crystal & space group & case & lab value & theory & remark & result \\
\hline
intermetallic Y$_{3}$Ir & Pnma, No. 62 & (010)-oriented surface & - & r²SCAN & - & electron work function 2.88 eV \\
ordered Hf$_{0.5}$Ti$_{0.5}$Cu$_{2}$ & Cmmm, No. 65 & - & - & r²SCAN & - & plasma frequency 2.99 eV; rms electron group velocity at E$_{F}$ 4.22 ×10⁵ m/s; resistivity–mean free path product (ρλ) 23.9 ×10⁻¹⁶ Ω m²; minimum unscreened plasma frequency 1.88 eV; Drude plasma energy (maximum over directions) 3.45 eV; resistivity–mean free path product along the best axis 18.0 ×10⁻¹⁶ Ω m² \\
Er3Ni6Al2 & Im-3m & - & - & r²SCAN & - & PDOS(E$_{F}$) of erbium 5d orbitals per eV per atom of Er 0.58; PDOS(E$_{F}$) of nickel 3d orbitals per eV per atom of Ni 0.33; PDOS(E$_{F}$) of aluminum 3p orbitals per eV per atom of Al 0.49 \\
Sb(0001)–monolayer PdSe$_{2}$ interface & - & - & - & r2SCAN+rVV10 & - & unrelaxed work of adhesion 0.308 J/m2; interlayer spacing at the contact 2.98 Å; contact work function 4.42 eV; E$_{vac}$(with sheet) − E$_{vac}$(without sheet) 0.151 eV \\
Na2UO4 & P2/m & - & Na2UO4 (Pccn): volume 14.49 Å³/atom (diffraction) & r2SCAN+rVV10 & - & average volume per atom 15.1 A^3/atom \\
intermetallic Ag$_{8}$Zn$_{3}$In$_{2}$ & P2/m, No. 10 & - & - & r²SCAN & - & real part of the relative permittivity at 633 nm -20; optical dielectric constant (imaginary part, 633 nm) 14 \\
YMnTe$_{3}$ (yttrium manganese telluride) & P2$_{1}$/m, No. 11 & - & - & r2SCAN+rVV10 & - & one-dimensional rms displacement of Y atoms at 298 K 0.101 Å; one-dimensional rms displacement of Mn atoms at 298 K 0.107 Å; one-dimensional rms displacement of Te atoms at 298 K 0.105 Å \\
tungstic oxide & Pbcm, No. 57 & conduction-band electrons & - & HSE06 with spin–orbit coupling & - & Seebeck coefficient S at T = 600 K and doping concentration 1e+18 cm⁻³ -574 uV/K; Seebeck coefficient S at T = 600 K and doping concentration 1e+19 cm⁻³ -378 uV/K; Seebeck coefficient S at T = 600 K and doping concentration 1e+20 cm⁻³ -197 uV/K; Seebeck coefficient S at T = 600 K and doping concentration 1e+21 cm⁻³ -63 uV/K \\
InP/CdSSe (37.5% Se) heterostructure, (110) orientation, at the in-plane lattice constant of InP & - & - & - & HSE06 with spin–orbit coupling & this method failed a lab check: barrier for electrons & conduction-band edge of CdS$_{0.625}$Se$_{0.375}$ above that of InP -0.227 eV \\
ordered LiSn$_{0.5}$Ge$_{0.5}$S$_{2}$ & I-42m, No. 121 & - & - & r²SCAN & - & m$_{e}$* 0.33 m0 \\
amorphous Si$_{0.361}$C$_{0.295}$N$_{0.344}$:H (39 at.% H, 2.007 g/cc) & - & - & - & r2SCAN+rVV10 & a learned potential made the glass & p -0.2 GPa \\
La2NiSi & R3m & on the lattice of La2NiGa & - & GGA-PBEsol & - & ρλ figure of merit for basal-plane transport 32.33 10⁻¹⁶ Ω m²; product of resistivity and electron mean free path along the c direction 39.33 10⁻¹⁶ Ω m² \\
AlB2-type plutonium diboride & - & +3% uniaxial deformation along [0001], cell otherwise fixed & - & PBEsol+SOC & not the ground state & net spin moment 1.07 μB/atom \\
LaCuO$_{3}$ (lanthanum copper oxide) & Ama2, No. 40 & - & LaCuO3 (P4/mmm): volume 11.59 Å³/atom (diffraction) & GGA-PBEsol & - & average volume per atom 13.6 A^3/atom \\
AlTlSiO$_{4}$ & Pnma, No. 62 & phosphorus at the silicon position & - & r2SCAN with HSE06 band edges & - & donor level (1+/0) above E$_{v}$ 4.78 eV; donor level (1+/0) below E$_{c}$ 0.04 eV \\
P4/nmm ZrS(001) on P63/mmc GaS(0001) & - & - & - & r2SCAN+rVV10 & this method failed a lab check: work of separation & work per unit area to separate the interface into two free surfaces 0.326 J/m2 \\